## Zr36ReAl17C18 (P-6m2)
r²SCAN results
mean atomic volume: 17.3 A^3/atom

## ordered Pt3Al0.5In0.5 (I4/mmm, no. 139)
PET-MAD-S 1.6 (machine-learned potential) results
mean atomic volume: 15.5 A^3/atom

## La2Rh2Zn (P4/mbm, no. 127)
r²SCAN results
mean atomic volume: 22.1 A^3/atom

## Ba5Sr (Cm, no. 8)
r²SCAN results
mean atomic volume: 65.3 A^3/atom

## AgZn7 (Fm-3m, no. 225)
r²SCAN results
mean atomic volume: 14.6 A^3/atom

## NaAgBrCl (P-6m2)
r2SCAN+rVV10 results
mean atomic volume: 27.4 A^3/atom

## Mg3SiO (Pm-3m, no. 221)
MACE-MPA-0 (machine-learned potential) results
mean atomic volume: 15.4 A^3/atom

## C11H13F3O7 (P21)
r2SCAN+rVV10 results
mean atomic volume: 9.5 A^3/atom

## C6H8Br2Cl4N4Pd (C2/c)
r2SCAN+rVV10 results
mean atomic volume: 14.8 A^3/atom
experimental value: volume 15.63 Å³/atom (295 K, diffraction)

## ordered Ca3Sn0.5Si0.5O (P4/mmm, no. 123)
SevenNet-l3i5 (machine-learned potential) results
mean atomic volume: 21.9 A^3/atom

## LaPdScS3 (P2_1/m, no. 11)
r²SCAN results
mean atomic volume: 20.3 A^3/atom

## Ca5PuS6 (C2/m, no. 12)
r²SCAN results
mean atomic volume: 23.2 A^3/atom